Calculated properties

Formula, Space group, Case, Theory, Remark, Result, experiment
Rb5NpS6, C2/m, -, r²SCAN shifted to the HSE06 gap with spin–orbit coupling, -, calculated optical absorption onset relative to Eg 0.04 eV; energy at which direct absorption first reaches 10 per micrometre 2.39 eV; direct-transition absorption coefficient α(589 nm) 0.35 per μm; ideal solar conversion efficiency of a 0.5 micron thick PV cell without phonon-assisted absorption 24.2 %, -
Li3TaO4, P2/c, -, DFT (r2SCAN), -, 1D u_rms(Li) at 298 K 0.121 Å; 1D u_rms(Ta) at 298 K 0.063 Å; 1D u_rms(O) at 298 K 0.078 Å, -
TlAgTe, Pnma, "Tl vacancy defect, growth conditions giving the lowest defect formation energy", r²SCAN+rVV10 with HSE06 band edges, -, formation energy in the 0 charge state with the Fermi level at the valence band maximum 0.70 eV; formation energy in the -1 charge state with the Fermi level at the valence band maximum 0.71 eV, -
Y2RhNi3Ga4, C222, "Pb substituting for Ga (site 1 of 3), 1 in 12", hybrid DFT (HSE06), -, electronic density of states near the Fermi level (within about 0.4 eV) 0.443 states/eV per atom, -
FeGaGe, Fddd, -, DFT (r2SCAN), -, formation energy per atom 0.0 eV per atom, -
BaSrSi4, P-3m1, -, DFT (r2SCAN), -, "middle principal plasma frequency normalised by the highest 1; solar absorptance of a flat surface 59 %; T_vis (daylight, 10 nm thick film) 33 %; plasmonic quality factor −ε1/ε2 at 250 nm 0.41; reflectance at 250 nm 56 %; polarization-dependent reflectance difference (250 nm) 17 points", -
bismuth scandate (BiScO3), C2/c, -, hybrid DFT (HSE06), -, calculated direct gap Eg^dir 4.05 eV, -
AgCr3O8, C2/m, -, r²SCAN+U+rVV10, -, maximum local magnetic moment 2.31 Bohr magnetons; magnetization 0.00 T; energy of the lowest non-ferromagnetic order relative to the ferromagnetic state -4 meV per magnetic atom, -
InAlP2, P-4m2, -, hybrid DFT (HSE06), -, calculated direct gap Eg^dir 2.47 eV; calculated energy gap including spin-orbit interaction 2.22 eV, "Al0.5In0.5P (alloy, F-43m): smallest direct gap = 2.69 eV (film, 5 K)"
CoIn2NpO8, C2/m, -, r²SCAN+U, -, average Bader volume per Co atom 9.0 Å³; average Bader volume per In atom 11.8 Å³; average Bader volume per Np atom 13.2 Å³; average Bader volume per O atom 13.3 Å³, -
Li8Sr4Fe4Al4As11P, Cmm2, "double counting: fixed, bands: r2scan, kelvin: 600", r²SCAN+DMFT at 600 K with a fixed double counting, -, magnetic-ion contribution to the states at the poorer edge of the DMFT gap (0 if there is no gap or a wide band sets it) 0.00 %, -
NbCu2, I4/mmm, -, HSEsol, without LO-TO splitting, maximum zone-center phonon frequency (no LO-TO splitting) 226 cm^-1, -
Zn5S3SeTe, Imm2, -, PET-MAD-S 1.6 (machine-learned potential), -, lowest Γ-point phonon frequency excluding acoustic modes (imaginary reported as negative) 51.85 cm^-1, -
Lu5Ge3C, P6_3/mcm, -, DFT (r2SCAN), -, reflectance trough wavelength 630 nm; dip reflectance 40 %, -
C13H10FNO4S, Pc, -, r²SCAN+rVV10 shifted to the HSE06 gap, -, energy at which direct absorption first reaches 1 per micrometre 3.76 eV; calculated optical absorption onset relative to Eg 0.04 eV; energy at which direct absorption first reaches 10 per micrometre 3.87 eV; direct-transition absorption coefficient α(589 nm) 0.00 per μm; ideal solar conversion efficiency of a 0.5 micron thick PV cell without phonon-assisted absorption 0.4 %, -
TmAgSn, P6_3mc, -, DFT (r2SCAN), -, electrical resistivity at 300 K 28 micro-ohm cm, -